Computed values

LiRhAs [P6₃/mmc]
functional: r2SCAN
mass per unit volume: 7.25 g/cm3
crystal binding energy relative to isolated atoms: 3.83 eV atom⁻¹
DOS at the Fermi level: 0.46 per eV per atom

rock-salt BaTe [Fm3̄m]
functional: r2SCAN
atomic volume: 44.0 Å3/atom
experimental value: volume 42.62 Å³/atom (diffraction)

half-Heusler TiNiGe [F4̄3m]
functional: r2SCAN
total magnetic moment per atom: 0.00 μB/atom

HoAg₂BiTe₄ [Pm]
functional: r2SCAN
remark: 4f moments left out
total magnetic moment per atom: 0.00 μB/atom

CrVCl₄ [C2/c]
functional: PBE+U
atomic volume: 24.6 Å3/atom

zinc-blende ZnS [F-43m]
functional: PBEsol
computed Eg: 2.09 eV
experimental value: band gap 3.6 eV (β, 0 K)

Mn(AsF6)F2 [C2/m]
functional: r2SCAN+U
total magnetic moment per atom: 0.00 μB/atom

AlSbO₄ [P2/c]
functional: PBE
total magnetic moment per atom: 0.00 μB/atom

TlTaBr5Cl3 [P1]
functional: r2SCAN+rVV10
mass per unit volume: 5.08 g/cm3
crystal binding energy relative to isolated atoms: 3.25 eV atom⁻¹

K₃Ag₃As₂ [R3̄m]
functional: HSE06
computed minimum direct band gap: 1.82 eV
mass per unit volume: 4.30 g/cm3
decomposition energy ΔEd (compound minus competing phases): -62 meV/atom

rock-salt TiC [Fm3̄m]
functional: rev-vdW-DF2
computed Eg: 0.00 eV

CdTe, (111) plane strained biaxially by +2.25%, remaining dimensions unchanged
functional: HSE06
computed Eg (direct): 1.195 eV
experimental value: unstrained CdTe (zincblende, F-43m): band gap 1.56 eV (300 K)

Pb₂FeOsO₆ [I4/m]
functional: r2SCAN+U
mass per unit volume: 10.10 g/cm3

VO(PO₄) [C2/m]
functional: r2SCAN+rVV10
mass per unit volume: 3.14 g/cm3
decomposition energy ΔEd (compound minus competing phases): 44 meV/atom
crystal binding energy relative to isolated atoms: 5.68 eV atom⁻¹

ordered PbGe₀.₅Si₀.₅O₃ [P1̄]
functional: r2SCAN
mass per unit volume: 7.01 g/cm3
crystal binding energy relative to isolated atoms: 5.04 eV atom⁻¹

AlB2-type MgB₂
functional: PBE
in-plane ρ0 × λ (⊥ c): 8.500 10⁻¹⁶ Ω m²
ρλ along the c-axis: 10.74 10⁻¹⁶ Ω m²

TaMnSb [Pnma]
functional: PBE
largest atomic spin magnetic moment: 0.000 μ_B

ScAuSb₂ [P3̄m1]
functional: r2SCAN+rVV10
atomic volume: 24.0 Å3/atom

HgZn₂Se₃ [Imm2]
functional: PBEsol
Hill shear modulus: 22.95 GPa
E_VRH: 61.17 GPa

CsGaI₄ [I4̄2m]
functional: r2SCAN+rVV10
E_f: -1.01 eV atom⁻¹

CsCl-type RuGa
functional: PBE
density of states within about 0.2 eV of the Fermi energy: 0.944 states/eV per atom
Fermi velocity averaged over the Fermi surface: 4.594 10⁵ m/s

ordered Al₀.₂₅Ga₀.₇₅P₀.₇₅As₀.₂₅ [Amm2]
functional: PBEsol
mixing enthalpy with respect to Amm2 Ga₄P₃As and Amm2 Al₄P₃As: -1.529 meV/atom

Si
functional: PBEsol
unit-cell parameter a: 5.433 Å
mass per unit volume: 2.326 g/cm3
mean NN distance: 2.353 Å
mean Si–neighbor distance (4 nearest neighbors): 2.353 Å
experimental value: a = 5.43 Å (face-centred cubic), density 2.33 g/cm³ (cubic, 298 K)

CsSrTeCl [P4/mmm]
functional: r2SCAN+rVV10
mass per unit volume: 4.09 g/cm3
crystal binding energy relative to isolated atoms: 3.77 eV atom⁻¹